DFT results

DFT (r2SCAN) gives the O 1s core level of scandium titanium oxide (Sc₂Ti₂O₇) (space group C2/m, #12) (reference: IrO2, in space group 136) a binding energy with respect to the top of the valence band of 527.52 eV, a ΔBE of -2.48 eV, an initial-state contribution to the core-level shift of -3.94 eV and a screening correction to the initial-state core-level shift of 1.46 eV.
DFT (r2SCAN) gives the Ta-V-Mo compound TaV₅Mo₄ (space group P4/mmm, #123) an atomic volume of 14.6 Å³/atom.
DFT (r2SCAN) gives the (10-10) face of Yb-Sn compound Yb₂Sn (space group P6₃/mmc, #194) (terminated by half a plane of Yb, with YbSn beneath) an isotropic surface stress f (tensile positive) of 0.4 N/m.
BEEF-vdW gives Ti2GaN (space group P63/mmc) a formation energy per atom of -1.15 eV per atom.
DFT (r2SCAN) predicts that ordered SrPt₂In₀.₅Al₁.₅ (space group P-4m2, #115) has a L* (CIELAB colour) of 86, a CIE a* of -2, a b* (CIELAB color) of 9 and a chroma in the CIE L*a*b* colour space of 9.
DFT (PBEsol) predicts that thallium rhodium selenide (TlRhSe₂) (space group R-3m, #166) has a Debye characteristic temperature from elastic data of 183.7 K.
RS-DDH+SOC gives ordered AuAl₀.₅Ga₀.₅S₂ (space group I-4, #82) a calculated VBM–CBM gap of 1.27 eV.
DFT (LDA) gives the Rh-Zn compound Rh₅Zn (space group P4/mmm, #123) an electronic density of states near the Fermi level (within about 0.2 eV) of 1.191 states/eV per atom.
DFT (LDA) predicts that the Nb-Rh-Cu compound NbRh₂Cu (space group P4/mmm, #123) (fixed ZrRh₂Cu cell) has an electronic density of states near the Fermi level (within about 0.2 eV) of 0.278 states/eV per atom and an average v_F of 4.733 10⁵ m/s.
r2SCAN+rVV10 predicts that rubidium barium neptunium sulfide (Rb₃Ba₂NpS₆) (space group C2/m, #12) has a separation of the two highest valence bands in the VBM spin channel of 0.25 eV.
DFT (r2SCAN) predicts that YRhTeO₆ (space group P-31c, #163) has an average electron effective mass of 4.90 m_0.
r2SCAN+U gives SrZnNi(PO4)2 (space group P-1) (at 300 K) an intragranular κ_lat along the a axis (grain size 100 nm) of 2.5 W m-1 K-1, a κ_L ∥ b (within one 100 nm grain) of 1.8 W m-1 K-1 and a c-axis κ_ph within one 100 nm crystallite of 1.9 W m-1 K-1.
r2SCAN+rVV10 with HSE06 band edges predicts that a N-on-S substitution (N_S) in hafnium trisulphide (space group Cmcm, #63) (at (x, y, z) = (0.2, 0.91, 0.25), Wyckoff 8g) has a number of unpaired spins in charge state +1 of 0.00, a number of unpaired spins in charge state 0 of 1 and a number of unpaired spins in charge state -1 of 0.00.
r2SCAN+U predicts that Na₄CoTeO₆ (space group P2/c, #13) has a zz component of the Co electric-field-gradient tensor in its principal axis system of 10.5 ×10²¹ V/m², a Co quadrupolar asymmetry parameter η_Q of 0.61, a Co quadrupolar coupling constant C_Q (absolute value) of 106 MHz, a Co NQR frequency ν_NQR (highest line) of 21.9 MHz, a zz component of the Te electric-field-gradient tensor in its principal axis system of 0.79 ×10²¹ V/m² and a Te quadrupolar asymmetry parameter η_Q of 0.75.
DFT (r2SCAN) predicts that the Fe-Co compound Fe₅Co₃ (space group Pmmm, #47) has a reflectance trough wavelength of 470 nm and a reflectivity at the bottom of the spectral dip of 52 %.
When GaAs (F-43m) is measured, the volume is 22.59 Å³/atom (diffraction). MS1 gives gallium monoarsenide (space group P6₃/mmc, #194) an atomic volume of 19.0 Å³/atom.
N12 predicts that Ba₂AuO₂Cl (space group R-3m, #166) (remark: doubtful) has an orientationally averaged effective hole mass (harmonic average) of 4.761 m_0.
DFT (r2SCAN) gives Li2Mg2NiIrSn2 (space group P-4m2) a DOS at E_F with SOC of 0.37 per eV per atom.
r2SCAN with spin–orbit coupling predicts that yttrium copper tungsten oxide (YCuW₂O₈) (space group P-1, #2) (remark: The undoped crystal's own electrons and holes change the coefficient by 10 μV/K or more up to 10¹⁸ per cm³ at 900 K, and the second set's often at heavier doping and lower temperature too. Those values hang on the gap, and on giving electrons and holes the same relaxation time. r2SCAN usually makes a gap too narrow. HSE06 gives these bands a gap of 2.35 eV) has an intrinsic thermopower along the most conductive direction at 600 K of -544 μV/K, an intrinsic thermopower along the most conductive direction at 900 K of -409 μV/K, a zero-doping Seebeck coefficient at 600 K in the second most conductive principal direction of -984 μV/K, a zero-doping Seebeck coefficient at 900 K in the second most conductive principal direction of -702 μV/K and a Seebeck coefficient S of the undoped material at 900 K along the principal axis of lowest conductivity of -123 μV/K.
r2SCAN with spin–orbit coupling gives hafnium nickel antimonide (Hf₃Ni₄Sb₄) (space group I-42m, #121) (remark: The undoped crystal's own electrons and holes change the coefficient by 10 μV/K or more up to 10¹⁸ per cm³ at 600 K and up to 10¹⁹ at 900 K, and the second set's often at heavier doping and lower temperature too. Those values, of which some even have their sign reversed, hang on the gap, and on giving electrons and holes the same relaxation time. HSE06 gives these bands a gap of 0.84 eV) a ratio of a-axis electrical conductivity to relaxation time at 600 K without doping of 0.0089 ×10¹⁸ per Ω m s, a ratio of a-axis electrical conductivity to relaxation time at 900 K without doping of 0.20 ×10¹⁸ per Ω m s, an undoped electrical conductivity over relaxation time along the c axis at 600 K of 0.012 ×10¹⁸ per Ω m s and an undoped electrical conductivity over relaxation time along the c axis at 900 K of 0.25 ×10¹⁸ per Ω m s.
DFT (r2SCAN) gives the Ba-In-Sn compound BaIn₃Sn₂ (space group C2/m, #12) a volume-specific absorption cross-section σ_abs/V of a small sphere in H₂O (400–700 nm) of 12 μm²/μm³ and a volume-specific absorption cross-section σ_abs/V of a small sphere in H₂O (700–1350 nm) of 3.6 μm²/μm³.
DFT (r2SCAN) predicts that ScPtGa2 (space group Cmcm) has a DOS at E_F with SOC of 0.35 per eV per atom.
DFT (r2SCAN) gives titanium ruthenium sulfide (Ti₄RuS₈) (space group C2/m, #12) a magnetic moment per atom of 0.00 Bohr magnetons per atom.
DFT (r2SCAN) gives the Lu-Ru-Ga compound LuRuGa₂ (space group P2₁/m, #11) a (ρλ)_max (worst transport axis) of 23.9 ×10⁻¹⁶ Ω m².
DFT (r2SCAN) predicts that the (101) face of manganese tetraboride (space group Pnnm, #58) (B-terminated, with B and Mn beneath) has a specific surface energy of 2.06 J/m^2.
DFT (r2SCAN) predicts that Na₂C₃O₂ (space group C2/c, #15) has a formation energy per atom of -0.77 eV per atom.
DFT (r2SCAN) gives manganese chromium titanium selenide (MnCr₂TiSe₆) (space group R3, #146) a magnetic moment per atom of 1.10 Bohr magnetons per atom.
PET-MAD-S 1.6 (machine-learned potential) gives the Ba-Pb compound BaPb₂ (space group Pnma, #62) an atomic volume of 38.4 Å³/atom.
DFT (r2SCAN) gives the 121Sb Mössbauer resonance in AgBi₂SbO₆ (space group R3, #146) a δ_IS (Sb, rel. to InSb) of 7.22 mm/s, a quadrupole coupling eQV_zz at the Sb site of -1.16 mm/s, a zz component of the Sb electric-field-gradient tensor in its principal axis system of 2.66 ×10²¹ V/m² and a Sb quadrupolar asymmetry parameter η_Q of 0.00.
DFT (r2SCAN) gives TlH2PO3 (space group Pna21) a wavenumber ν̃ of the most intense IR line of 2796 cm-1, a maximum IR mode intensity of 1842 km/mol, a total intensity of the IR-active modes of 7161 km/mol and a highest polar longitudinal optical phonon frequency of 2852 cm-1.
r2SCAN+rVV10 predicts that LaHgAsO (space group P4/nmm, #129) has an average electron effective mass of 0.22 m_0.
DFT (r2SCAN) gives the Sc-Co-Sn compound Sc₂Co₂Sn (space group Cmmm, #65) a NN Co–Co separation of 2.33 Å, a NN Sc–Co separation of 2.67 Å and a NN Co–Sn separation of 2.72 Å.